CuI-based alloy (CuBr fraction: 40%, dopant: Li, doping level: 10^18/cm³, growth temp.: 350 °C, anion share: 1) / VASP (PBEsol with hybrid band edges) / decimal logarithm of the hole number density per cubic centimetre 18.81 / acceptor ionization energy 0.185 eV
Y2SeS2 (No. 62) / DFT-r2SCAN / mean atomic volume 22.5 A^3/atom
praseodymium bromide (No. 176) / PBEsol, at 300 K with vibrations / V(300 K) from PBEsol including phonons 30.20 A^3/atom [measured: volume 29.59 Å³/atom (diffraction)]
Pt6HgIn5 (Imm2) / r2SCAN+rVV10 / mean atomic volume 20.3 A^3/atom
BaAgSF (P4/nmm) / LDA (VWN) / electron effective mass 0.34 m0
LiBaCuS2 (No. 119) / DFT-HSE06 / calculated smallest direct band-gap energy Eg,dir 1.75 eV
Sc3HfGeSi7 (No. 25) / DFT-r2SCAN / shear elastic modulus 77 GPa / elastic modulus (E) 183 GPa
A15 V3Ir (No. 223) / DFT (LDA) / calculated electronic band gap 0.00 eV [measured: band gap 0 eV (A15, a metal, no gap)]
Ga2CrO6 (No. 162) / r2SCAN+rVV10 / formation energy per atom -1.73 eV/atom
NaOH·2H2O (No. 31) / r2SCAN+rVV10 / crystal density 1.55 g cm⁻³ / E_hull (compound itself excluded from the hull) 21 meV atom⁻¹ / cohesive energy 3.58 eV/atom
Nb2TiC3 (P-3m1) / DFT-PBEsol / frequency of the lowest Γ-point optical mode (negative values denote imaginary frequencies) 136.6 cm-1 / phonon-limited basal-plane resistivity at 300 K 18.68 μΩ cm / ρph(300 K) along c 17.27 μΩ cm / λep 0.606 / electron mean free path λ (300 K) 5.218 nm
Tl4HgTe3 (No. 72) / r2SCAN+rVV10 / mean atomic volume 32.4 A^3/atom
Sr2RuH6 (No. 225) / r2SCAN+rVV10 / calculated smallest direct band-gap energy Eg,dir 2.60 eV
DyO(OH) (No. 113) / DFT-r2SCAN (remark: 4f moments left out) / total magnetic moment per atom 0.00 μB/atom
wurtzite zinc sulfide / DFT-PBEsol / mean atomic volume 19.2 A^3/atom [measured: volume 19.81 Å³/atom (diffraction)]
Ac2NiCoO6 (No. 12) / r2SCAN+U / net magnetization 0.29 T / ferromagnetic stabilization energy relative to the lowest competing magnetic order 62 meV per magnetic atom
Li2PtZn (No. 216) / phonons alone in PBEsol, at 300 K / electron λ_mfp(300 K) 14.1 nm
CaPt3B (P4mm) / DFT-PBE / total magnetic moment per atom 0.00 μB/atom
irarsite (IrAsS) (No. 198) / DFT-PBE / calculated smallest direct band-gap energy Eg,dir 2.02 eV
AgCuTi2 (No. 156), on the lattice of AgCuAl2 / DFT-PBE / DOS within ~0.2 eV of EF 0.819 states/eV per atom / average Fermi velocity 2.052 10⁵ m/s
10H-PbI2 (P3m1), sheet, 3 layers / MACE-MPA-0+D3(BJ) (machine-learned potential) / cleavage energy 0.19 J/m^2
CsPb2Ta3O10 (No. 38), gap: HSE06, wavelength: 589, thickness: 500 / r2SCAN with independent particles and HSE06's gap, where absorption reaches 1 per μm (remark: by direct transitions alone, 1.37 eV above the indirect gap) / absorption onset (α = 1 μm⁻¹) 4.95 eV
ordered InSe0.5S0.5 (No. 164), atomically thin sheet, 2 layers / PBE+D3(BJ)-ATM / cleavage energy 0.27 J/m^2
BaSrOSe (P4/mmm) / GW (G0W0@PBE) / calculated electronic band gap 2.69 eV